Formula	Symmetry	Functional	Remark	Result	measured
TeSe2	C2	r2SCAN+rVV10	-	linear strain along a (%) per 1% increase in volume 0.61; axial strain ε_b (%) at a volume strain of 1% 0.49; percent c-axis strain at 1% volumetric strain -0.10	-
K₂EuGeSe₅	P2₁/c, No. 14	vdW-DF2	it relaxed far from the starting structure	volume 31.8 Å³/atom	volume 29.22 Å³/atom (167 K, diffraction)
SrTi(AsO₄)₂	P3̄, No. 147	DFT (r2SCAN)	-	E_hull 49 meV atom⁻¹; E_coh 5.15 eV per atom; density 4.24 g cm⁻³	-
HfPd₆Sn	Fm3̄m, No. 225	phonons alone in r2SCAN, at 300 K	-	electronic mean free path ℓ at T = 300 K calculated with r²SCAN 18.5 nm	-